Computed values

Task: estimate the PET-OMat-S+D3(BJ) (machine-learned potential) result for trigonal yttrium oxysulfide.
Answer: mean κ_lat (T = 300 K) 15.25 W/(m K), lattice contribution to the thermal conductivity normal to the c axis at 300 K 17.17 W/(m K), lattice contribution to the c-axis thermal conductivity at 300 K 11.39 W/(m K) and lattice thermal conductivity (κxx + κyy + κzz)/3 at 300 K with one isotope per element 15.30 W/(m K)

Q: What does PET-OMAD-S (machine-learned potential) give for cubic BaF2 [Fm-3m] (at 5 GPa)?
A: The mean κ_lat (T = 300 K) is 13.45 W/(m K) and the lattice thermal conductivity (κxx + κyy + κzz)/3 at 300 K with one isotope per element is 13.52 W/(m K).
Measurements on BaF2 (cubic, Fm-3m) at ambient pressure find a thermal conductivity of 11.7 W/(m K) (286 K).

Q: What does PET-OMAD-S (machine-learned potential) give for AlBN2 [R3m] (uniaxially strained by -1% along [0001])?
A: The mean κ_lat (T = 300 K) is 33.15 W/(m K), the lattice contribution to the thermal conductivity normal to the c axis at 300 K is 29.06 W/(m K), the lattice contribution to the c-axis thermal conductivity at 300 K is 41.33 W/(m K) and the lattice thermal conductivity (κxx + κyy + κzz)/3 at 300 K with one isotope per element is 33.54 W/(m K).

Task: estimate the PET-OMAD-S (machine-learned potential) result for ordered Sc0.75Al0.25N [R-3m].
Answer: mean κ_lat (T = 300 K) 19.22 W/(m K), lattice contribution to the thermal conductivity normal to the c axis at 300 K 20.73 W/(m K), lattice contribution to the c-axis thermal conductivity at 300 K 16.19 W/(m K) and lattice thermal conductivity (κxx + κyy + κzz)/3 at 300 K with one isotope per element 19.22 W/(m K)

Task: estimate the PET-OMAD-S (machine-learned potential) result for yttrium platinum antimonide (YPtSb) [F-43m] (under 1 GPa pressure).
Answer: mean κ_lat (T = 300 K) 6.920 W/(m K) and lattice thermal conductivity (κxx + κyy + κzz)/3 at 300 K with one isotope per element 6.950 W/(m K)

Q: What does PET-OMat-S+D3(BJ) (machine-learned potential) give for 3R-copper aluminum oxide (under 4 GPa pressure)?
A: The mean κ_lat (T = 300 K) is 61.71 W/(m K), the lattice contribution to the thermal conductivity normal to the c axis at 300 K is 57.98 W/(m K), the lattice contribution to the c-axis thermal conductivity at 300 K is 69.17 W/(m K) and the lattice thermal conductivity (κxx + κyy + κzz)/3 at 300 K with one isotope per element is 62.53 W/(m K).
In the lab, CuAlO2 (delafossite, R-3m) at ambient pressure shows a thermal conductivity of 3.5 W/(m K) (298 K, bulk material) and a thermal conductivity of 3.5 W/(m K) (298 K).

Task: estimate the GGA-PBEsol result for ordered Sr0.25Ca0.75S [Pm-3m].
Answer: mean κ_lat (T = 300 K) 12.54 W/(m K) and lattice thermal conductivity (κxx + κyy + κzz)/3 at 300 K with one isotope per element 12.88 W/(m K)

Task: estimate the PET-MAD-S 1.6+D3(BJ) (machine-learned potential) result for wurtzite cadmium selenide [P63mc] (under 1.5 GPa pressure).
Answer: mean κ_lat (T = 300 K) 5.054 W/(m K), lattice contribution to the thermal conductivity normal to the c axis at 300 K 4.827 W/(m K), lattice contribution to the c-axis thermal conductivity at 300 K 5.508 W/(m K) and lattice thermal conductivity (κxx + κyy + κzz)/3 at 300 K with one isotope per element 5.178 W/(m K)
In the lab, CdSe (hexagonal, P63mc) at ambient pressure shows a thermal conductivity of 6.9 W/(m K) (single crystal, along c). In the lab, CdSe (hexagonal, point group 6mm, P63mc) at ambient pressure shows a thermal conductivity of 6.2 W/(m K) (single crystal, in the basal plane, 293 K). In the lab, CdSe (wurtzite, P63mc) at ambient pressure shows a thermal conductivity of 6.2 W/(m K) (single crystal).

Task: estimate the PET-OMat-S (machine-learned potential) result for wurtzite cadmium sulfide.
Answer: mean κ_lat (T = 300 K) 14.58 W/(m K), lattice contribution to the thermal conductivity normal to the c axis at 300 K 14.03 W/(m K), lattice contribution to the c-axis thermal conductivity at 300 K 15.68 W/(m K) and lattice thermal conductivity (κxx + κyy + κzz)/3 at 300 K with one isotope per element 15.26 W/(m K)
When it is measured, the thermal conductivity is 0.2 W/(cm K), or 20 W/(m K) (300 K), the thermal conductivity is 14 W/(m K) (greenockite, in the basal plane) and the thermal conductivity is 20 W/(m K) (along c, 300 K).

Q: What does PET-OMat-S (machine-learned potential) give for rhombohedral Al4C3 [R-3m]?
A: The mean κ_lat (T = 300 K) is 22.35 W/(m K), the lattice contribution to the thermal conductivity normal to the c axis at 300 K is 23.94 W/(m K), the lattice contribution to the c-axis thermal conductivity at 300 K is 19.18 W/(m K) and the lattice thermal conductivity (κxx + κyy + κzz)/3 at 300 K with one isotope per element is 22.39 W/(m K).

Q: What does PET-MAD-S 1.6 (machine-learned potential) give for lithium fluoride (LiF) [Fm-3m] (-2% biaxial strain parallel to (111))?
A: The mean κ_lat (T = 300 K) is 18.44 W/(m K), the lattice contribution to the thermal conductivity normal to the c axis at 300 K is 18.15 W/(m K), the lattice contribution to the c-axis thermal conductivity at 300 K is 19.00 W/(m K) and the lattice thermal conductivity (κxx + κyy + κzz)/3 at 300 K with one isotope per element is 18.60 W/(m K).
As measured, unstrained LiF (Fm-3m) has a thermal conductivity of 0.113 W/(cm K), or 11.3 W/(m K) (single crystal, at 273 or 293 K) and a thermal conductivity of 14.2 W/(m K) (295 K, experimental value quoted from Sirdeshmukh's Alkali Halides handbook). As measured, unstrained LiF (cubic, Fm-3m) has a thermal conductivity of 11.3 W/(m K).

Q: What does PET-OMat-S (machine-learned potential) give for ordered Ga0.5Al1.5NAs [P-4m2]?
A: The mean κ_lat (T = 300 K) is 18.55 W/(m K), the lattice contribution to the thermal conductivity normal to the c axis at 300 K is 21.67 W/(m K), the lattice contribution to the c-axis thermal conductivity at 300 K is 12.30 W/(m K) and the lattice thermal conductivity (κxx + κyy + κzz)/3 at 300 K with one isotope per element is 18.66 W/(m K).

Task: estimate the PET-OMAD-S (machine-learned potential) result for B1 calcium oxide.
Answer: mean κ_lat (T = 300 K) 19.82 W/(m K) and lattice thermal conductivity (κxx + κyy + κzz)/3 at 300 K with one isotope per element 20.46 W/(m K)
When CaO (Fm-3m) is measured, the thermal conductivity is 14 W/(m K) (ceramic, pore-free).

Q: What does PET-OMat-S+D3(BJ) (machine-learned potential) give for ordered Ga0.5Al0.5Sb [P-4m2] (+1.5% biaxial strain parallel to (001))?
A: The mean κ_lat (T = 300 K) is 30.41 W/(m K), the lattice contribution to the thermal conductivity normal to the c axis at 300 K is 31.20 W/(m K), the lattice contribution to the c-axis thermal conductivity at 300 K is 28.84 W/(m K) and the lattice thermal conductivity (κxx + κyy + κzz)/3 at 300 K with one isotope per element is 31.01 W/(m K).

Task: estimate the PET-OMat-S+D3(BJ) (machine-learned potential) result for Al3P2Sb [I-4m2] (-0.8% biaxial strain in the (001) plane).
Answer: mean κ_lat (T = 300 K) 24.94 W/(m K), lattice contribution to the thermal conductivity normal to the c axis at 300 K 29.54 W/(m K), lattice contribution to the c-axis thermal conductivity at 300 K 15.74 W/(m K) and lattice thermal conductivity (κxx + κyy + κzz)/3 at 300 K with one isotope per element 25.20 W/(m K)

Q: What does PET-MAD-S 1.6+D3(BJ) (machine-learned potential) give for zinc-blende CdTe [F-43m] (at 1 GPa)?
A: The mean κ_lat (T = 300 K) is 4.663 W/(m K) and the lattice thermal conductivity (κxx + κyy + κzz)/3 at 300 K with one isotope per element is 4.756 W/(m K).
Experiment gives CdTe (F-43m) at ambient pressure a thermal conductivity of 6.3 W/(m K).